Simulation summary

| compound | space group | case | theory | remark | result | expt. |
|---|---|---|---|---|---|---|
| Ba2ZrTiO6 | P4mm | Fe substituting for Ti, 1 in 4 | MVS | doubtful | computed widest DOS gap near the Fermi level E_F 0.909 eV | undoped Ba2ZrTiO6 (alloy, Pm-3m): band gap 3.3 eV (diffuse reflectance) |
| vacancy-ordered double perovskite Rb2ZrCl6 | Fm-3m | neutral Zr vacancy, 36-atom cell | mBEEF | - | computed widest DOS gap near the Fermi level E_F 3.153 eV; computed HOMO-LUMO gap 0.000 eV | - |
| Cs3ZnH5 | I4/mcm | Au_Zn center, substituted fraction x = 1/4 | DFT-PBEsol | doubtful: the moment doesn't fit the electron count, so bands are partly filled on this k-mesh | computed widest DOS gap near the Fermi level E_F 2.449 eV; computed HOMO-LUMO gap 0.000 eV | - |
| TlHCl2 | P21/m | - | rVV10 | - | computed widest DOS gap near the Fermi level E_F 3.273 eV; computed HOMO-LUMO gap 3.273 eV | - |
| In2GaAl3Sb6 | Pmm2 | neutral Ga-on-In antisite, 48-atom cell | MS1 | - | computed widest DOS gap near the Fermi level E_F 0.658 eV; computed HOMO-LUMO gap 0.658 eV | - |
| Cs3CoCl5 | I4/mcm | Br_Cl center (next to 1 Co), substituted fraction x = 1/20 | DFT-HSE06 | - | computed widest DOS gap near the Fermi level E_F 4.649 eV; computed HOMO-LUMO gap 4.649 eV; net spin magnetic moment per cell 12 Bohr magnetons; largest on-site spin moment 2.648 Bohr magnetons | - |
| MgCd5S2Se4 | R3 | - | DFT-PBEsol | - | computed widest DOS gap near the Fermi level E_F 0.992 eV; computed HOMO-LUMO gap 0.992 eV | - |
| CsSnFBr2 | P-1 | neutral Br_i center, 30 atoms per supercell | HISS | - | computed widest DOS gap near the Fermi level E_F 2.239 eV; computed HOMO-LUMO gap 1.318 eV; net spin magnetic moment per cell 1 Bohr magnetons; largest on-site spin moment 0.149 Bohr magnetons | - |